Li$_{3}$Nb$_{2}$Mo$_{2}$Ru$_{4}$GaGe$_{3}$ [Cm, No. 8], temperature: 300; Boltzmann equation in PET-MAD, on a structure that the potential relaxed and DFT didn't; average κ$_{L}$ at 300 K (MLIP, BTE) 14.07 W/(m K); lattice thermal conductivity along the most conductive direction at 300 K from the Boltzmann transport equation with a machine-learned potential 15.50 W/(m K); κ$_{L}$ along the lowest-κ direction at 300 K (MLIP, BTE) 13.20 W/(m K); κ$_{L}$ anisotropy (max/min) at 300 K from the phonon BTE with an ML potential 1.17; average lattice thermal conductivity without isotope scattering at 300 K from the Boltzmann transport equation with a machine-learned interatomic potential 15.13 W/(m K); average fractional linewidth Γ/ω at T = 300 K from the phonon BTE with an ML potential 0.43 %
NaGa$_{3}$SnP$_{4}$ [P3m1, No. 156], temperature: 300; Boltzmann equation in PET-MAD, on a structure that the potential relaxed and DFT didn't; average κ$_{L}$ at 300 K (MLIP, BTE) 8.68 W/(m K); lattice thermal conductivity along the most conductive direction at 300 K from the Boltzmann transport equation with a machine-learned potential 12.08 W/(m K); κ$_{L}$ along the lowest-κ direction at 300 K (MLIP, BTE) 1.86 W/(m K); κ$_{L}$ anisotropy (max/min) at 300 K from the phonon BTE with an ML potential 6.48; average lattice thermal conductivity without isotope scattering at 300 K from the Boltzmann transport equation with a machine-learned interatomic potential 9.17 W/(m K); average fractional linewidth Γ/ω at T = 300 K from the phonon BTE with an ML potential 1.07 %
Be$_{2}$AlAsTe$_{2}$ [P3m1, No. 156], temperature: 300, grain: 20; Boltzmann equation in PET-MAD, on a structure that the potential relaxed and DFT didn't; average κ$_{L}$ at 300 K (MLIP, BTE) 48.36 W/(m K); lattice thermal conductivity along the most conductive direction at 300 K from the Boltzmann transport equation with a machine-learned potential 53.24 W/(m K); κ$_{L}$ along the lowest-κ direction at 300 K (MLIP, BTE) 38.60 W/(m K); κ$_{L}$ anisotropy (max/min) at 300 K from the phonon BTE with an ML potential 1.38; average lattice thermal conductivity without isotope scattering at 300 K from the Boltzmann transport equation with a machine-learned interatomic potential 58.92 W/(m K); average fractional linewidth Γ/ω at T = 300 K from the phonon BTE with an ML potential 0.33 %
α-LiAlO2 [R-3m], temperature: 300, grain: 20; Boltzmann equation in PET-MAD, on a structure that the potential relaxed and DFT didn't; average κ$_{L}$ at 300 K (MLIP, BTE) 23.48 W/(m K); lattice thermal conductivity along the most conductive direction at 300 K from the Boltzmann transport equation with a machine-learned potential 29.97 W/(m K); κ$_{L}$ along the lowest-κ direction at 300 K (MLIP, BTE) 10.49 W/(m K); κ$_{L}$ anisotropy (max/min) at 300 K from the phonon BTE with an ML potential 2.86; average lattice thermal conductivity without isotope scattering at 300 K from the Boltzmann transport equation with a machine-learned interatomic potential 24.47 W/(m K); average fractional linewidth Γ/ω at T = 300 K from the phonon BTE with an ML potential 1.45 % [observed: LiAlO2 (P41212): thermal conductivity = 13.5 W/(m K) (300 K, experimental value quoted from Ortiz et al.)]
Si$_{3}$As$_{4}$ [P2$_{1}$/m, No. 11], temperature: 300; Boltzmann equation in PET-MAD, on a structure that the potential relaxed and DFT didn't; average κ$_{L}$ at 300 K (MLIP, BTE) 12.88 W/(m K); lattice thermal conductivity along the most conductive direction at 300 K from the Boltzmann transport equation with a machine-learned potential 28.72 W/(m K); κ$_{L}$ along the lowest-κ direction at 300 K (MLIP, BTE) 1.89 W/(m K); κ$_{L}$ anisotropy (max/min) at 300 K from the phonon BTE with an ML potential 15.23; average lattice thermal conductivity without isotope scattering at 300 K from the Boltzmann transport equation with a machine-learned interatomic potential 12.95 W/(m K); average fractional linewidth Γ/ω at T = 300 K from the phonon BTE with an ML potential 0.36 %
KCuMo$_{2}$O$_{4}$ [P$\bar{3}$m1, No. 164], temperature: 300; Boltzmann equation in PET-OMat, on a structure that the potential relaxed and DFT didn't; average κ$_{L}$ at 300 K (MLIP, BTE) 16.28 W/(m K); lattice thermal conductivity along the most conductive direction at 300 K from the Boltzmann transport equation with a machine-learned potential 20.78 W/(m K); κ$_{L}$ along the lowest-κ direction at 300 K (MLIP, BTE) 7.26 W/(m K); κ$_{L}$ anisotropy (max/min) at 300 K from the phonon BTE with an ML potential 2.86; average lattice thermal conductivity without isotope scattering at 300 K from the Boltzmann transport equation with a machine-learned interatomic potential 17.26 W/(m K); average fractional linewidth Γ/ω at T = 300 K from the phonon BTE with an ML potential 0.85 %
Li$_{2}$MgNbO$_{2}$F$_{3}$ [Imm2, No. 44], temperature: 300; Boltzmann equation in PET-MAD, on a structure that the potential relaxed and DFT didn't; average κ$_{L}$ at 300 K (MLIP, BTE) 4.50 W/(m K); average lattice thermal conductivity without isotope scattering at 300 K from the Boltzmann transport equation with a machine-learned interatomic potential 4.53 W/(m K); average fractional linewidth Γ/ω at T = 300 K from the phonon BTE with an ML potential 3.23 %; relative coherence contribution to the lattice thermal conductivity at 300 K (BTE, machine-learned potential) 13.74 %; 4-phonon scattering normalised by total scattering for heat-transporting modes at 300 K (phonon Boltzmann equation, MLFF) 18.2 %; Λ at κ$_{cum}$/κ$_{L}$ = 0.5 (MLP-based phonon BTE, 300 K) 7.3 nm
ScSbTe$_{3}$ [P3m1, No. 156], temperature: 300; Boltzmann equation in PET-MAD, on a structure that the potential relaxed and DFT didn't; average κ$_{L}$ at 300 K (MLIP, BTE) 2.26 W/(m K); lattice thermal conductivity along the most conductive direction at 300 K from the Boltzmann transport equation with a machine-learned potential 3.04 W/(m K); κ$_{L}$ along the lowest-κ direction at 300 K (MLIP, BTE) 0.69 W/(m K); κ$_{L}$ anisotropy (max/min) at 300 K from the phonon BTE with an ML potential 4.40; average lattice thermal conductivity without isotope scattering at 300 K from the Boltzmann transport equation with a machine-learned interatomic potential 2.27 W/(m K); average fractional linewidth Γ/ω at T = 300 K from the phonon BTE with an ML potential 2.41 %
ZnRh$_{2}$O$_{4}$ [Fd$\bar{3}$m, No. 227], temperature: 300; Boltzmann equation in PET-MAD, on a structure that the potential relaxed and DFT didn't; average κ$_{L}$ at 300 K (MLIP, BTE) 46.03 W/(m K); lattice thermal conductivity along the most conductive direction at 300 K from the Boltzmann transport equation with a machine-learned potential 46.03 W/(m K); κ$_{L}$ along the lowest-κ direction at 300 K (MLIP, BTE) 46.03 W/(m K); κ$_{L}$ anisotropy (max/min) at 300 K from the phonon BTE with an ML potential 1.00; average lattice thermal conductivity without isotope scattering at 300 K from the Boltzmann transport equation with a machine-learned interatomic potential 48.08 W/(m K); average fractional linewidth Γ/ω at T = 300 K from the phonon BTE with an ML potential 0.35 %
ZnV$_{2}$O$_{6}$ [C2/c, No. 15], temperature: 300; Boltzmann equation in PET-MAD, on a structure that the potential relaxed and DFT didn't; average κ$_{L}$ at 300 K (MLIP, BTE) 2.10 W/(m K); lattice thermal conductivity along the most conductive direction at 300 K from the Boltzmann transport equation with a machine-learned potential 2.95 W/(m K); κ$_{L}$ along the lowest-κ direction at 300 K (MLIP, BTE) 1.40 W/(m K); κ$_{L}$ anisotropy (max/min) at 300 K from the phonon BTE with an ML potential 2.11; average lattice thermal conductivity without isotope scattering at 300 K from the Boltzmann transport equation with a machine-learned interatomic potential 2.10 W/(m K); average fractional linewidth Γ/ω at T = 300 K from the phonon BTE with an ML potential 5.82 %